Simulation summary

| crystal | space group | system | experiment | functional | remark | result |
|---|---|---|---|---|---|---|
| ScAg₂Al | Fm3̄m, cubic | - | - | PET-OMAD-S (machine-learned potential) | - | lowest zone-center optical phonon frequency (negative if imaginary) 97.54 cm^-1; αV/3 (300 K) 16.88 10⁻⁶/K; Grüneisen parameter at 300 K 2.156; CP(T = 300 K) 97.76 J/(mol K); third-law entropy at 298.15 K 150.24 J/(mol K) |
| Na₂TeI₆ | P3̄1m, trigonal | temperature: 300 | - | self-consistent phonons (a learned potential corrected by r2SCAN+rVV10, on DFT's structure as the potential relaxed it when warm) | - | vibrational entropy at 300 K from SCPH with an r2SCAN-corrected machine-learning potential 451.8 J/(mol K); dynamical stabilization temperature (SCPH, r2SCAN-corrected potential) 0.0 K |
| LiNi₂Si | Fm3̄m, cubic | - | - | DFT-PBEsol | - | lowest zone-center optical phonon frequency (negative if imaginary) 202.6 cm^-1; αV/3 (300 K) 11.80 10⁻⁶/K; Grüneisen parameter at 300 K 1.721; CP(T = 300 K) 86.04 J/(mol K); third-law entropy at 298.15 K 89.24 J/(mol K) |
| rock-salt KH | - | - | linear thermal expansion coefficient 31.9 10⁻⁶/K (295 to 543 K, in situ synchrotron powder XRD), heat capacity 37.9 J/(mol K) (298 K) | PET-OMAD-S (machine-learned potential) | doubtful | αV/3 (300 K) 45.54 10⁻⁶/K; Grüneisen parameter at 300 K 1.393; CP(T = 300 K) 39.64 J/(mol K); third-law entropy at 298.15 K 52.50 J/(mol K) |
| LiRhIn₂ | Fm3̄m, cubic | - | - | PET-OMAD-S (machine-learned potential) | - | lowest zone-center optical phonon frequency (negative if imaginary) 139.0 cm^-1; αV/3 (300 K) 15.08 10⁻⁶/K; Grüneisen parameter at 300 K 1.900; CP(T = 300 K) 95.28 J/(mol K); third-law entropy at 298.15 K 140.12 J/(mol K) |
| antifluorite Ir₂P | - | - | - | PET-OMAD-S (machine-learned potential) | - | lowest zone-center optical phonon frequency (negative if imaginary) 182.1 cm^-1; αV/3 (300 K) 6.039 10⁻⁶/K; Grüneisen parameter at 300 K 1.976; CP(T = 300 K) 68.67 J/(mol K); third-law entropy at 298.15 K 91.98 J/(mol K) |
| Cs₂AgAlC₆ | Imm2, orthorhombic | - | - | a learned potential, harmonic, at constant volume, on a structure that the potential relaxed and DFT didn't | - | harmonic vibrational heat capacity at T = 298 K using a machine-learning force field (MLFF) 192 J/(mol K) |
| TlCuS | P4/nmm, tetragonal | - | standard entropy 132.4 J/(mol K) (298 K, EMF of cells with a Cu+ solid electrolyte) | r2SCAN+rVV10, harmonic | - | ω_upper/ω_lower of the lowest phonon gap (r2SCAN, 1 if none) 1.25; E_ZPE (r2SCAN) 20.9 meV/atom; harmonic vibrational entropy at 298 K from r2SCAN 143.4 J/(mol K); harmonic heat capacity CV at 298 K (r2SCAN) 72.3 J/(mol K) |
| CdHgSSe | P3m1 | - | - | DFT-PBEsol | - | third-law entropy at 298.15 K 174.16 J/(mol K) |
| Y₄Sn₃ | I4̄3d, cubic | - | - | a learned potential, quasi-harmonic to first order, at constant pressure, on a structure that the potential relaxed and DFT didn't | - | constant-pressure heat capacity at 300 K from a machine-learning potential 171.5 J/(mol K) |
| Zr₃NbC₄ | Pm3̄m, cubic | - | - | DFT-PBEsol | - | αV/3 (300 K) 6.136 10⁻⁶/K; Grüneisen parameter at 300 K 1.843; CP(T = 300 K) 152.72 J/(mol K); third-law entropy at 298.15 K 136.40 J/(mol K) |
| Cs₃NaTe₂ | Cmcm, orthorhombic | temperature: 300 | - | self-consistent phonons (a learned potential corrected by PBEsol, on DFT's structure as the potential relaxed it when warm) | - | lattice vibrational contribution to the entropy at 300 K within SCPH on a PBEsol-corrected potential 340.8 J/(mol K); dynamical stabilization temperature (SCPH, PBEsol-corrected potential) 0.0 K |
| Li₆AcSb₃ | R3̄m, rhombohedral | - | - | r2SCAN+D4, harmonic | - | ω_upper/ω_lower of the lowest phonon gap (r2SCAN, 1 if none) 1.14; E_ZPE (r2SCAN) 38.6 meV/atom; harmonic vibrational entropy at 298 K from r2SCAN 312 J/(mol K); harmonic heat capacity CV at 298 K (r2SCAN) 225 J/(mol K) |
| ScAs | Fm3̄m, cubic | - | - | PET-OMat, quasi-harmonic to first order, at constant pressure (on a structure that the potential relaxed and DFT didn't) | - | constant-pressure heat capacity at 300 K from a machine-learning potential 47.6 J/(mol K) |
| Nb2Ni7Ga5 | P-3m1 | - | - | PBEsol, quasi-harmonic to first order, at constant pressure, with the electrons' part, if any | - | constant-pressure heat capacity at 300 K calculated with PBEsol 343 J/(mol K) |
| YAg2In | Fm-3m | - | - | PET-OMAD-S (machine-learned potential) | - | lowest zone-center optical phonon frequency (negative if imaginary) 90.70 cm^-1; αV/3 (300 K) 18.14 10⁻⁶/K; Grüneisen parameter at 300 K 2.248; CP(T = 300 K) 101.00 J/(mol K); third-law entropy at 298.15 K 180.48 J/(mol K) |
| Zr5Ir3C | P63/mcm | - | - | a learned potential, quasi-harmonic to first order, at constant pressure, on a structure that the potential relaxed and DFT didn't | - | constant-pressure heat capacity at 300 K from a machine-learning potential 208.8 J/(mol K) |
| In₂S₃ | Cc, monoclinic | - | In2S3 (I41/amd): heat capacity 118 J/(mol K) (298.15 K, evaluated compilation), standard entropy 164 J/(mol K) (298 K); In2S3 (tetragonal beta, ordered-vacancy defect spinel, I41/amd): linear thermal expansion coefficient 11.7 10⁻⁶/K (in the basal plane, 309 to 704 K, temperature-dependent synchrotron powder XRD) | PET-OMAD-S (machine-learned potential) | - | lowest zone-center optical phonon frequency (negative if imaginary) 47.12 cm^-1; αV/3 (300 K) 8.354 10⁻⁶/K; Grüneisen parameter at 300 K 0.334; CP(T = 300 K) 114.95 J/(mol K); third-law entropy at 298.15 K 168.10 J/(mol K) |
| Y3In5 | Cmcm | - | - | PBEsol, quasi-harmonic to first order, at constant pressure, with the electrons' part, if any | - | constant-pressure heat capacity at 300 K calculated with PBEsol 201.6 J/(mol K) |
| rutile IrO₂ | - | - | linear thermal expansion coefficient 1.7 10⁻⁶/K (along c, 300 K), heat capacity 57.32 J/(mol K) (298 K), standard entropy 51 J/(mol K) (tetragonal, 298 K) | DFT-PBEsol | - | lowest zone-center optical phonon frequency (negative if imaginary) 172.5 cm^-1; αV/3 (300 K) 2.711 10⁻⁶/K; Grüneisen parameter at 300 K 0.869; CP(T = 300 K) 52.65 J/(mol K); third-law entropy at 298.15 K 49.50 J/(mol K) |
| L12 TiRh₃ | - | - | - | PET-OMAD-S (machine-learned potential) | - | lowest zone-center optical phonon frequency (negative if imaginary) 168.7 cm^-1; αV/3 (300 K) 8.457 10⁻⁶/K; Grüneisen parameter at 300 K 2.083; CP(T = 300 K) 95.20 J/(mol K); third-law entropy at 298.15 K 121.96 J/(mol K) |
| L12 LaSn₃ | Pm3̄m, cubic | - | linear thermal expansion coefficient 18.8 10⁻⁶/K (293 K) | PET-OMAD-S (machine-learned potential) | - | lowest zone-center optical phonon frequency (negative if imaginary) 49.65 cm^-1; αV/3 (300 K) 16.23 10⁻⁶/K; Grüneisen parameter at 300 K 1.857; CP(T = 300 K) 100.96 J/(mol K); third-law entropy at 298.15 K 198.20 J/(mol K) |
| fluorite-type HgF₂ | - | - | - | DFT-PBEsol | - | lowest zone-center optical phonon frequency (negative if imaginary) 193.4 cm^-1; third-law entropy at 298.15 K 101.19 J/(mol K) |
| K2Cu2ThS4 | C2/m | element: K | - | PET-MAD, harmonic, on a structure that the potential relaxed and DFT didn't | - | MLIP ratio of the top to the bottom of the first phonon gap (1 if gapless) 1.26; zero-point energy from a machine-learned potential 29.0 meV/atom; MLIP vibrational entropy S_vib at 298 K 326.7 J/(mol K); potassium phonon band centre from a machine-learned interatomic potential 110 cm^-1; mean force constant of K from a machine-learned potential 29 N/m; MLIP-predicted per-axis RMS thermal displacement of K atoms at 0 K 0.0647 Å |